## WAs₂ [C2/m]
DFT (PBEsol) results
density: 11.04 g/cm³
mean distance to the nearest neighbour: 2.540 Å
lattice constant a: 9.073 Å
lattice constant b: 3.303 Å
lattice constant c: 7.673 Å
β of the conventional cell: 119.2 °
experiment: a = 9.085, b = 3.318, c = 7.69 Å (powder, X-ray diffraction, on the paper's own axes)